Pb<sub>5</sub>PtS<sub>4</sub> [R-3m] (non-spin-polarized) was studied in r2SCAN meta-GGA, where its computed band gap equals 0.00 eV.
B2AsSb [P-4m2] was studied in HSE06@PBE, where its computed band gap equals 1.40 eV.
Na<sub>2</sub>HfH<sub>6</sub> [P-62m] was studied in HSE06 hybrid DFT, where its computed band gap equals 4.70 eV.
CdZnSSe [P3m1] was studied in DFT-LDA, where its computed band gap equals 0.98 eV. Experiment gives Cd0.5Zn0.5S0.5Se0.5 (wurtzite, P63mc) a band gap of 2.45 eV (film, 300 K, optical transmission).
rock-salt SnAs [Fm-3m] was studied in WC, where its computed band gap equals 0.00 eV.
NaZnSb [P4/nmm] (-1% biaxial strain parallel to (001)) was studied in DFT (PBEsol), where its computed band gap equals 0.00 eV.
IrTe<sub>6</sub>Cl<sub>3</sub> [R-3c] was studied in G0W0 with spin-orbit coupling, where its computed band gap equals 1.53 eV.
Within DFT-LDA, CuAu-ordered Ga<sub>0.5</sub>Al<sub>0.5</sub>As [P-4m2] is found to have a computed band gap of 0.87 eV.
Within G0W0 with spin-orbit coupling, BaCaTi2O6 [Pmc21] is found to have a computed band gap of 4.09 eV.
TlAl<sub>2</sub>TeBr<sub>5</sub> [Pm] was studied in HSEsol, where its computed band gap equals 3.92 eV.
SiAsH [R3c] was studied in HSE06 hybrid DFT, where its computed band gap equals 2.73 eV.
rock-salt SrSe [Fm-3m] (ε_[001] = -1.2%, uniaxial) was studied in DFT (PBEsol), where its computed band gap equals 1.99 eV. Experiment gives unstrained SrSe (NaCl type, Fm-3m) an optical gap of 3.73 eV (300 K, absorption edge).
Within rev-vdW-DF2, Ag<sub>2</sub>SeO<sub>3</sub> [P31m] is found to have a computed band gap of 1.15 eV. In the lab, Ag2SeO3 (P21/c) shows a band gap of 3.72 eV (powder, diffuse reflectance).
Within HSE06@PBE, the (11-20) surface plane of ordered Cd<sub>0.5</sub>Zn<sub>0.5</sub>Se [P3m1] (film thickness 8.3 Å) is found to have a computed band gap of 2.66 eV. In experiments on bulk Cd0.5Zn0.5Se (alloy, F-43m), the band gap is 2.1 eV (experimental value quoted from Adachi's 2009 compilation).
Within G0W0 with spin-orbit coupling, SrBiO2Cl [P21/m] is found to have a computed band gap of 5.17 eV. Measurements on SrBiO2Cl (Cmcm) find a band gap of 3.5 eV (powder).
Within r2SCAN meta-GGA, Mn<sub>3</sub>P [I-4] is found to have a computed band gap of 0.00 eV.
Within HSE06 hybrid DFT, CaTi(BO<sub>3</sub>)<sub>2</sub> [R-3] is found to have a computed band gap of 4.91 eV.
CuPt-ordered InP<sub>0.5</sub>As<sub>0.5</sub> [R3m] was studied in LAK, where its computed band gap equals 1.02 eV.
LiLuO<sub>2</sub> [P2/m] was studied in HSE06 hybrid DFT, where its computed band gap equals 5.67 eV.
Within HSE06 hybrid DFT, LaAuO<sub>2</sub>(SeO<sub>4</sub>) [P-1] is found to have a computed band gap of 3.46 eV.
Within HSE06 hybrid DFT, Mg<sub>7</sub>H<sub>12</sub>F<sub>2</sub> [C2/m] is found to have a computed band gap of 5.05 eV.
Within r2SCAN meta-GGA, Ba<sub>5</sub>In<sub>5</sub>Pb [P-6m2] is found to have a computed band gap of 0.00 eV.
Within r2SCAN meta-GGA, Zr<sub>4</sub>V<sub>3</sub>O<sub>9</sub>(PO<sub>4</sub>)<sub>3</sub>(P<sub>2</sub>O<sub>7</sub>) [P-1] is found to have a computed band gap of 3.41 eV.
TiP-type ZrAs [P63/mmc] (at 8 GPa) was studied in r2SCAN+SOC, where its computed band gap equals 0.00 eV. When ZrAs (P63/mmc) at ambient pressure is measured, the band gap is 0 eV (metallic, no gap).
KGaH<sub>4</sub> [Pnma] was studied in HSE06 hybrid DFT, where its computed band gap equals 6.25 eV.
Si was studied in PBE0, where its computed band gap equals 1.96 eV. Measurements on it find a band gap of 1.1 eV (diamond structure, 0 K).
Within r2SCAN meta-GGA, SrMnIrO<sub>6</sub> [P312] is found to have a computed band gap of 0.60 eV.
KMg<sub>2</sub>Cd<sub>2</sub>P<sub>3</sub> [R-3m] was studied in HSE06 hybrid DFT, where its computed band gap equals 1.02 eV.
Within HSE06 hybrid DFT, Rb<sub>3</sub>InSn<sub>4</sub> [Cmcm] is found to have a computed band gap of 0.98 eV.
ScY<sub>2</sub>GaN<sub>4</sub> [R-3m] was studied in DFT-LDA, where its computed band gap equals 0.49 eV.
Within r2SCAN meta-GGA, AlPO4 [P31] is found to have a computed band gap of 6.37 eV. As measured, AlPO4 (phase not stated) has an optical gap of 8.1 eV.
Within r2SCAN+rVV10, KBr<sub>2</sub>Cl [Pnma] is found to have a computed band gap of 2.59 eV.